Calculated properties

compound & space group & system & lab value & theory & remark & result \\
\hline
HgCdCl$_{2}$ & R$\bar{3}$m & - & - & r2SCAN+rVV10 shifted to the HSE06 gap & - & index of refraction at 589 nm for light polarized perpendicular to the c-axis 2.31; refractive index for 589 nm light polarised parallel to the c-axis 2.10 \\
Ni$_{2}$FeMgC & P4/mmm & - & - & r²SCAN & - & crystal density 6.28 g/cm^3 \\
YSc(BO$_{3}$)$_{2}$ & R$\bar{3}$ & - & - & r²SCAN & - & 4d orbital population per Y atom (occupied states) 1.0; occupied Y 4d band center relative to the valence band maximum -3.01 eV; 3d orbital population per Sc atom (occupied states) 1.1; occupied Sc 3d band center relative to the valence band maximum -2.94 eV; 2p orbital population per B atom (occupied states) 1.0; occupied B 2p band center relative to the valence band maximum -4.25 eV \\
Li$_{2}$Tl$_{2}$Se$_{3}$S & C2 & - & - & HSE06 & - & theoretical min. direct gap 1.71 eV; theoretical band gap including spin-orbit coupling 1.63 eV; theoretical lowest direct bandgap including spin-orbit interaction 1.63 eV \\
MgY$_{2}$HfO$_{6}$ & R$\bar{3}$ & - & - & PET-OMAD-S (machine-learned potential) & without LO-TO splitting & top zone-centre optical mode 680 cm⁻¹ \\
WCo$_{5}$Pt$_{6}$ & Cmmm & - & - & r²SCAN & - & average W Bader charge 1.27 e; average Co Bader charge 0.52 e; average Pt Bader charge -0.64 e \\
Zr2CuIn3 & Cm & - & - & r²SCAN & - & 5p orbital population per In atom (occupied states) 2.3; occupied In 5p band center relative to the Fermi level -3.17 eV \\
BaLa2Zn6 & P6/mmm & - & - & r²SCAN & - & color coordinate L* 83; CIE a* -5; colour coordinate b* 15; chroma in the CIE L*a*b* colour space 16 \\
YHfCu2Sn2 & P-3m1 & - & - & r²SCAN & - & EFG tensor eigenvalue V$_{zz}$ for Cu 1.26 ×10²¹ V/m²; EFG asymmetry parameter η at the Cu site 0.00; absolute value of eQV_zz/h at the copper nucleus 6.73 MHz; highest pure quadrupole resonance frequency of copper 3.36 MHz; EFG tensor eigenvalue V$_{zz}$ for Sn 2.72 ×10²¹ V/m²; EFG asymmetry parameter η at the Sn site 0.00 \\
MgRh5Al6 & Immm & - & - & r²SCAN & - & reflectivity at 450 nm 34 %; reflectivity at 550 nm 42 %; reflectivity at 633 nm 52 %; reflectivity at 650 nm 54 % \\
Gd3WO6(BO3) & P63 & - & - & r²SCAN & - & vib. free energy (50 K) 75 meV atom⁻¹; vib. free energy (100 K) 73 meV atom⁻¹; vib. free energy (200 K) 63 meV atom⁻¹; vib. free energy (298 K) 46 meV atom⁻¹; vib. free energy (600 K) -41 meV atom⁻¹; vib. free energy (1000 K) -210 meV atom⁻¹ \\
cubic scandium nitride (100) on rock-salt magnesium oxide (100) & - & - & - & r2SCAN+rVV10 & - & separation work 0.593 J m⁻²; shortest interfacial contact distance 2.42 angstrom; interface dipole Δ 0.558 eV \\
WCoNi$_{6}$ & P4/mmm & - & - & PBEsol+SOC & - & DOS near E$_{F}$ (about ±0.2 eV) 1.329 states/eV per atom; highest spin moment of any atom 1.770 μ_B; maximum magnitude of the site-projected orbital moment 0.150 μ_B \\
AuInS & P2$_{1}$/c & - & - & r²SCAN & - & rms vibrational amplitude of gold along a single axis at T = 298 K 0.108 angstrom; rms vibrational amplitude of indium along a single axis at T = 298 K 0.110 angstrom; rms vibrational amplitude of sulfur along a single axis at T = 298 K 0.103 angstrom \\
Ca$_{3}$AuZn$_{2}$ & P4/mmm & - & - & r²SCAN & - & N(E$_{F}$) 0.64 per eV per atom \\
chalcopyrite-type CuPN$_{2}$ & - & C$_\text{N}$, in equilibrium with the phases into which the crystal would decompose & - & r2SCAN with HSE06 band edges & - & defect formation energy at mid-gap 1.77 eV \\
TiReS2Te2 & P3m1 & - & - & rVV10 & - & DOS near E$_{F}$ (about ±0.2 eV) 0.898 states/eV per atom; shear modulus (VRH average) 12.57 GPa; Young's modulus E in the Hill approximation 34.33 GPa; elastic constant C$_{11}$ 90.48 GPa; elastic constant C$_{12}$ 65.29 GPa; elastic constant C$_{13}$ 14.83 GPa \\
Ca$_{2}$Rh$_{3}$O$_{8}$ & C2/m & (110) slab, top layer O, then O and Ca, from the bulk band edges & - & r²SCAN & - & surface ionization energy 5.21 eV \\
VWAs2 & Pmc21 & - & - & HSE06 & - & theoretical E$_{gap}$ 0.00 eV \\
Li$_{4}$Cl$_{3}$Br & Pm$\bar{3}$m & -1.2% biaxial strain in the (001) plane & - & PET-OMat-S (machine-learned potential) & - & E$_{strain}$ 0.846 meV atom⁻¹; avg. in-plane stress (+ = tension) -0.652 GPa \\
BaZn(BO$_{3}$)F & P$\bar{6}$ & O$_\text{F}$, in the growth that favours it most & - & r2SCAN with HSE06 band edges & - & E$_{f}$(q = +1, E$_{F}$ = E$_{VBM}$) 0.19 eV; E$_{f}$(q = 0, E$_{F}$ = E$_{VBM}$) 1.04 eV; E$_{f}$(q = -1, E$_{F}$ = E$_{VBM}$) 2.94 eV \\
CoAg$_{5}$ & P4/mmm & - & - & PBEsol+DMFT & - & largest persistent d-electron local moment in the paramagnet 1.785 μ_B; max. d-shell μ$_{inst}$ 1.915 μ_B \\
perovskite europium titanate & Pm$\bar{3}$m & - & Young's modulus 280 GPa (from the resonant ultrasound elastic moduli of Li et al.) & r²SCAN & - & elastic shear modulus 114 GPa; modulus of elasticity in tension 286 GPa \\
Fr4RbHg3F12 & Im-3m & - & - & r²SCAN & - & net magnetization 0.05 μB/atom \\